Simulation summary

[GGA-PBEsol] AgAu2AsS4 [I-42m] (remark: without LO-TO splitting): highest optical phonon frequency at Γ = 300 1/cm
[r²SCAN] β-bismuth tetratitanate, +2% biaxial strain in the (001) plane, other dimensions held: lowest Γ-point phonon frequency excluding acoustic modes (imaginary reported as negative) = -80.16 1/cm
[GGA-PBEsol] tetragonal manganese diantimonide [I4/mcm]: bulk elastic modulus = 70 GPa
[r2SCAN+U] monoclinic La2O6TiV [P21/c]: r.m.s. amplitude of vibration of lanthanum parallel to the a axis at 298 K = 0.074 Å, rms displacement of La along the b axis at 298 K = 0.076 Å, √⟨u_c²⟩ of La at 298 K = 0.073 Å, r.m.s. amplitude of vibration of titanium parallel to the a axis at 298 K = 0.061 Å, rms displacement of Ti along the b axis at 298 K = 0.063 Å, √⟨u_c²⟩ of Ti at 298 K = 0.060 Å
[r2SCAN+U] rhombohedral HgI6NpTl2 [R3]: magnitude of the Np spin magnetic moment with spin-orbit coupling = 3.04 Bohr magnetons, net spin moment with SOC = 2.91 μB per formula unit
[r²SCAN] CaMg2Zn3 [P63/mmc]: N_3d(E_F) of Ca in states/(eV·Ca atom) = 0.64, N_3d(E_F) of Zn in states/(eV·Zn atom) = 0.005
[PBEsol + spin-orbit coupling] rhombohedral Sn5Te6 [R-3m]: resistivity ρ_a at T = 300 K = 75 μΩ-cm, c-axis resistivity at 300 K = 79 μΩ-cm
[r²SCAN] tetragonal FeNiRh2 [I-4m2]: N_3d(E_F) of Fe in states/(eV·Fe atom) = 0.55, N_3d(E_F) of Ni in states/(eV·Ni atom) = 0.75, N_4d(E_F) of Rh in states/(eV·Rh atom) = 1.34
[HSE] triclinic C8H10CuN4O6 [P-1]: maximum magnitude of the atomic-sphere moment μ(Cu) = 0.76 Bohr magnetons
[r2SCAN+rVV10] orthorhombic Cm2Se2S [Cmcm]: heat of formation = -2.13 eV per atom
[r²SCAN] VZn3/Si(111) Schottky contact: interface energy per unit area = 1.14 J/m2
[r²SCAN] rhombohedral GdO12Sb5 [R-3m]: volume = 13.7 Å³/atom
[r²SCAN] tetragonal As2BaPdTi [I-4m2]: volume = 23.1 Å³/atom
[r²SCAN] tetragonal MgNi2Pt9 [P4/mmm]: magnitude of the Ni spin magnetic moment with spin-orbit coupling = 0.99 Bohr magnetons
[r2SCAN+rVV10] monoclinic Ca5Te6Y [C2/m]: shear modulus of elasticity = 29.2 GPa, elastic modulus = 72.1 GPa, Poisson's ratio σ = 0.24, calculated density = 4.68 g/cm^3, incompressibility K = 45.6 GPa, universal elastic anisotropy index = 0.93
[r2SCAN+rVV10] cubic Se3TeZn4 [P-43m] (remark: without LO-TO splitting): highest optical phonon frequency at Γ = 206 1/cm
[revPBE] monoclinic NiSO4·H2O [C2/c]: bulk elastic modulus = 53 GPa; vs experiment: bulk modulus = 63.4 GPa (single crystal, single-crystal XRD in a diamond-anvil cell to 2.3 GPa)
[r²SCAN] cubic AlGaPd [F-43m]: N(E) within ~0.2 eV of E_F = 0.358 states/eV per atom, Fermi-surface average of v_F = 11.46 10⁵ m/s, direction-averaged ω_p = 8.706 eV, (ρλ)_avg over directions = 7.834 10⁻¹⁶ Ω m²
[r²SCAN] tetragonal AuGa2Ir2 [P4/mbm]: hyperbolic bandwidth = 0.00 eV, average imaginary part of the interband relative permittivity (800–2500 nm) = 37
[r²SCAN] orthorhombic Au2La5Pt [Pbam]: DOS at the Fermi level (SOC included) = 1.15 per eV per atom
[MS0] orthorhombic AuPd5Ta4 [Cmmm]: volume = 15.7 Å³/atom
[GGA-PBEsol] rhombohedral Bi2O6SnSr [R3], at 4 GPa: lowest Γ-point phonon frequency excluding acoustic modes (imaginary reported as negative) = 89.84 1/cm, relative permittivity ε_r (electronic contribution, averaged over directions) = 5.769, orientationally averaged refractive index in the long-wavelength limit = 2.402, birefringence n_∥ − n_⊥ relative to the optic axis = -0.102
[r²SCAN] orthorhombic Ba3P4Ru2 [Pnma]: volume = 25.7 Å³/atom
[r2SCAN+rVV10] glassy Ti0.71Nb0.29Ox (remark: a learned potential made the glass; this method failed its lab check; its conductivities tend to be low): Allen–Feldman κ at 600 K = 1.24 W/mK